DFT results

Er2 Li3 Se6 Tb1 [C2/m, no. 12] / DFT-r2SCAN (remark: 4f levels left out) / energy above hull 0.0 meV/atom / density 5.98 g/cm³
Ca4 La8 Te15 [R3m, no. 160], spin-unpolarized / r2SCAN+rVV10 / density 5.15 g/cm³ / cohesive energy 4.68 eV/atom / states at Fermi level 0.217 per eV per atom
O8 Sr3 Ti2 V1 [P-3m1, no. 164] / r2SCAN+U shifted to the HSE06 gap / theoretical onset above band gap 0.42 eV / onset of direct absorption at 10 per μm 2.85 eV / direct absorption at 589 nm 0.00 per μm / efficiency of an ideal solar cell 0.5 μm thick by direct absorption 7.1 %
Pd2 Pr1 Si1 [Pnma, no. 62] / DFT-r2SCAN / mean Bader charge (Pr) 1.59 e / mean Bader charge (Pd) -0.78 e / mean Bader charge (Si) -0.02 e
PtCu6Zn2 [C2/m] / DFT-r2SCAN / absorption of a small sphere in water (400 to 700 nm) 26 μm²/μm³ / absorption of a small sphere in water (700 to 1350 nm) 1.8 μm²/μm³
Cr1 Ir2 Pd1 [R-3m, no. 166], 193Ir Mössbauer parameters / DFT-r2SCAN / isomer shift against Ir metal (Ir) 0.65 mm/s
Ge2 Pd1 Pt1 S4 Se2 [Cm, no. 8] / mTASK / hole mass (harmonic mean over directions) 0.978 m_e
hexagonal Re(10-10) on a hexagonal GaN(10-10) substrate / r2SCAN+rVV10 (remark: this method failed a lab check: work of separation) / work of separation 2.82 J/m²
F4 H2 Rb1 Tl1 [I422, no. 97] / DFT-r2SCAN / hole mass (in the ab plane) 1.6 m_e / hole mass (along c) 0.76 m_e
Al2 B1 P3 [P3m1, no. 156], (0001) biaxial strain, ε = -0.5% / DFT-r2SCAN / lattice constant a 3.635 Å / lattice constant c 9.142 Å / density 2.503 g/cm³ / mean distance to the nearest neighbour 2.168 Å / shortest distance from B to its first shell of neighbours 1.972 Å / longest distance from B to its first shell of neighbours 2.188 Å
Ga4 La1 Ni1 Pd2 [R-3m, no. 166] / DFT-r2SCAN / electrons per atom (filled shells, La 5d) 2.1 / band centre from the Fermi level (filled shells, La 5d) -2.07 eV / electrons per atom (filled shells, La 4f) 0.1 / band centre from the Fermi level (filled shells, La 4f) -1.43 eV / electrons per atom (filled shells, Ni 3d) 8.9 / band centre from the Fermi level (filled shells, Ni 3d) -2.00 eV
lanthanum disilicate (La2Si2O7) [P1, no. 1] / DFT-r2SCAN / elastic constant (C11) 258 GPa / elastic constant (C12) 81.8 GPa / elastic constant (C13) 78.1 GPa / elastic constant (C22) 200 GPa / elastic constant (C23) 90.7 GPa / elastic constant (C33) 199 GPa
UAu2In [Fm-3m], (111) surface, ending in half a plane of In over Au / DFT-r2SCAN / moment within spheres of topmost atoms (U) 2.52 μB
ordered W0.5Mo0.5S2 [Amm2, no. 38] / r2SCAN with spin–orbit coupling (remark: The undoped crystal's own electrons and holes change the coefficient by 10 μV/K or more up to 10¹⁸ per cm³ at 900 K, and the second set's often at heavier doping and lower temperature too. Those values hang on the gap, and on giving electrons and holes the same relaxation time. r2SCAN usually makes a gap too narrow. HSE06 gives these bands a gap of 1.49 eV) / undoped Seebeck coefficient (a, 600 K) -89 μV/K / undoped Seebeck coefficient (a, 900 K) -47 μV/K / undoped Seebeck coefficient (b, 600 K) 168 μV/K / undoped Seebeck coefficient (b, 900 K) 166 μV/K / undoped Seebeck coefficient (c, 600 K) -265 μV/K / undoped Seebeck coefficient (c, 900 K) -170 μV/K
β-silicon nitride, P-for-Si substitution / PBE0 (remark: some electrons of P_Si(-3) may be the host's own) / metastable transition level above valence band (-2/-3) 5.08 eV
Ag2 Ba1 Mg2 [I4/mmm, no. 139] / DFT-r2SCAN / elastic constant (C11) 50.5 GPa / elastic constant (C12) 30.8 GPa / elastic constant (C13) 32.2 GPa / elastic constant (C33) 55.4 GPa / elastic constant (C44) 19.0 GPa / elastic constant (C66) 16.3 GPa
Cu1 O8 Si1 Zn5 [Immm, no. 71] / SevenNet-0 (machine-learned potential) (remark: without LO-TO splitting) / highest zone-center phonon frequency 587 cm⁻¹
tantalum metal (Ta) [Im-3m, no. 229] / rMS-RPBEl / density of states within about 0.2 eV of the Fermi level 1.325 states/eV per atom / mean Fermi velocity 6.098 10⁵ m/s / energy relative to the Cccm structure -111.5 meV/atom
wurtzite magnesium telluride, pressure: 1 GPa / PET-MAD-S 1.6+D3(BJ) (machine-learned potential) / volume 32.3 Å³ per atom [experimental value: MgTe (P63mc) at ambient pressure: volume 32.42 Å³/atom (diffraction)]
Co4 Cu3 Mg1 O12 [Im-3, no. 204] / r2SCAN+U / formation energy -1.04 eV per atom
GaAl2PAs2 [P3m1] / DD-r2SCANH / theoretical band gap 2.07 eV
Cl6 Na3 Tm1 [R-3, no. 148] / r2SCAN+rVV10 / electron mass (in the ab plane) 4.2 m_e / electron mass (along c) 7.3 m_e
Cu3 F12 Fe1 K2 [P-1, no. 2] / r2SCAN+U / nearest neighbours (Cu–F) 1.86 Å / nearest neighbours (Fe–F) 1.86 Å / nearest neighbours (K–F) 2.54 Å
TaFeCoPt [Pmmm] / DFT-r2SCAN / states at Fermi level with spin-orbit coupling 0.30 per eV per atom / cohesive energy with spin-orbit coupling 5.78 eV/atom
Rh3 V1 Zr2 [Immm, no. 71] / PET-OMat-S (machine-learned potential) / bulk modulus 171 GPa
Ca3Pd2In3Ge [P-62m] / DFT-r2SCAN / field gradient Vzz (Ca) 1.09 ×10²¹ V/m² / field gradient's asymmetry (Ca) 0.98 / quadrupole coupling size (Ca) 1.08 MHz / highest NQR line (Ca) 0.208 MHz / field gradient Vzz (Pd) 11.9 ×10²¹ V/m² / field gradient's asymmetry (Pd) 0.00
Ag1 La1 O2 [R-3m, no. 166] / DFT-r2SCAN / formation energy -2.37 eV per atom
CoMoF6 [R-3] / r2SCAN+U / gap slope with pressure 20.1 meV/GPa / theoretical gap slope with log volume -0.44 eV / theoretical least direct gap slope with log volume -0.44 eV / log moment slope with log volume 0.03 / hydrostatic bulk modulus 22.2 GPa
PtSnSe [Pca21] / r2SCAN with HSE06 band edges / p type limit above valence band -0.40 eV / n type limit below conduction band -0.95 eV
Fe1 Mn1 S2 [P-4m2, no. 115], temperature: 600 K / r2SCAN+rVV10 / median speed (heat carriers along the best direction) 2.3 km/s / median lifetime (heat carriers along the best direction) 7.1 ps
Al1 Ni7 [I4/mmm, no. 139] / DFT-HSE06 (remark: doubtful) / volume 11.0 Å³ per atom
Mg1 Si2 Sr1 [Pnma, no. 62] / DFT-r2SCAN / states at the Fermi level 0.29 per eV per atom